r2SCAN gives Zn3ScAlO6 (R3m, No. 160) (for T = 600 K) a median speed (heat carriers along the worst direction) of 2.8 km/s and a median lifetime (heat carriers along the worst direction) of 18 ps.
PBEsol gives CuGa3P2Se2 (P-4m2) a formation energy of -0.42 eV per atom.
r2SCAN predicts that NaTaSi2P4 (R3m, No. 160) has a volume of 18.7 Å³ per atom.
r2SCAN gives the (20-1) facet of Bi2(SO4)3 (bismuth sulfate) (C2/c, No. 15) (terminated by O over O and 2 O) a surface energy of 0.28 J/m².
PBE gives B2 ScAg (Pm-3m) a formation energy of -0.29 eV per atom. Experimentally, it has a formation enthalpy of -52.5 kJ/mol.
r2SCAN predicts that CaCoIr2Ga4 (R-3m, No. 166) has an electrons per atom (filled shells, Ga 4p) of 2.3 and a band centre from the Fermi level (filled shells, Ga 4p) of -3.89 eV.
r2SCAN with HSE06's shift gives amorphous Ta52Nb28Ba20 oxide (remark: a learned potential made the glass) a calculated Tauc gap of 4.47 eV and a refractive index at 633 nm of 2.047.
r2SCAN gives Ti4NbC4 (I4/m, No. 87) a mean interband ε2 from 800 to 2500 nm of 25.
r2SCAN gives CaPdNpO6 (P-31c, No. 163) a site moments (Np) of 1.04 μB and a site moments (O) of -0.04 μB.
SCAN gives In4NPAs2 (P-4m2) a volume of 23.8 Å³ per atom.
HSE06+BSE gives wolframite indium niobate (under uniaxial strain of +1.6% in the [100] direction) a binding energy of the lowest direct exciton of 0.543 eV, an energy of the lowest bright exciton of 4.447 eV and a refractive index at 589 nm with excitons of 2.328.
r2SCAN with HSE06 band edges gives interstitial fluorine in SrVO2(SeO3)F (Pbca, No. 61) a unpaired electrons (charge +1) of 0.00, a unpaired electrons (charge 0) of 1 and a unpaired electrons (charge -1) of 0.00.